Within DFT-HSE06, tetragonal thallium thiogallate [I4/mcm, #140] is found to have a calculated bandgap of 1.22 eV. In experiments on TlGaS2 (C2/c), the band gap is 2.45 eV (direct). cubic Lu2CdS4 [Fd-3m, #227] was studied in DFT-HSE06, where its calculated bandgap equals 2.14 eV. Experiment gives it a band gap of 2.5 eV (powder, 300 K, optical). 3C-SiC [F-43m] (at 8 GPa) was studied in GW (G0W0 from PBE), where its calculated bandgap equals 2.21 eV. In the lab, SiC (β (cubic, diamond-type), F-43m) at ambient pressure shows a band gap of 2.2 eV. hexagonal Pb2CGe [P-6m2, #187] was studied in rev-vdW-DF2, where its calculated bandgap equals 0.00 eV. zinc blende gallium monoarsenide [F-43m, #216] (uniaxial strain ε = +1.2% along [110]) was studied in GW (G0W0 from PBE), where its calculated bandgap equals 1.23 eV. When unstrained GaAs (F-43m) is measured, the band gap is 1.4 eV (300 K). rhombohedral NaGeCl3 [R3c, #161] was studied in DFT-HSE06, where its calculated bandgap equals 3.38 eV. tetragonal Sr2GaNbO6 [I4/m, #87] was studied in GW (G0W0 from r2SCAN), where its calculated bandgap equals 5.46 eV. In the lab, it shows a band gap of 3.8 eV (powder, diffuse reflectance). Within DFT-HSE06, rhombohedral NaNbTeS [R3m, #160] is found to have a calculated bandgap of 0.87 eV. Within DFT-HSE06, RbTlSe2 [R-3m] is found to have a calculated bandgap of 0.91 eV. chalcopyrite magnesium silicon nitride(110) surface (14.7 Å thick layer) was studied in HSE06@PBE, where its calculated bandgap equals 4.06 eV. Experiment gives bulk MgSiN2 (Pna21) a band gap of 5.6 eV (X-ray emission and absorption). orthorhombic SnBrF [Cmce, #64] was studied in r2SCAN+rVV10, where its calculated bandgap equals 2.81 eV. cubic caesium calcium hydride [Pm-3m, #221] was studied in GW (G0W0 from PBE), where its calculated bandgap equals 5.54 eV. BaSbO2I [Cmcm] was studied in DD-r2SCANH with spin-orbit coupling, where its calculated bandgap equals 4.39 eV. Within HSE06+D3, CuBr-IV [P4/nmm] is found to have a calculated bandgap of 2.44 eV. In experiments on CuBr (zinc blende, F-43m), the band gap is 2.91 eV (300 K). Within r2SCAN+rVV10, tetragonal Ti2Be [P4/nmm, #129] is found to have a calculated bandgap of 0.00 eV. orthorhombic Sr2Rh2Sn [Immm, #71] was studied in DFT-PBEsol, where its calculated bandgap equals 0.00 eV. monoclinic MnSbS2Br [C2/m, #12] was studied in DFT-PBE, where its calculated bandgap equals 1.01 eV. cubic potassium metatantalate [Pm-3m, #221] (external pressure of 5 GPa) was studied in HSE06@PBE, where its calculated bandgap equals 3.97 eV. Experiment gives KTaO3 (perovskite, Pm-3m) at ambient pressure a band gap of 3.5 eV (approximate). Within DFT-r2SCAN, Na2LiVO4 [I-42m] is found to have a calculated bandgap of 4.15 eV. Within DFT-r2SCAN, trigonal LiNiZrN2 [P3m1, #156] is found to have a calculated bandgap of 0.00 eV. Within r2SCAN+rVV10, trigonal MoVSTe3 [P3m1, #156] is found to have a calculated bandgap of 0.00 eV. Within DFT-r2SCAN, triclinic Cs11Ni9O20 [P1, #1] is found to have a calculated bandgap of 0.38 eV. CsBi2F7 [R-3m] was studied in DFT-r2SCAN, where its calculated bandgap equals 5.08 eV. monoclinic BiOsSe [P21/c, #14] was studied in r2SCAN+rVV10, where its calculated bandgap equals 0.74 eV.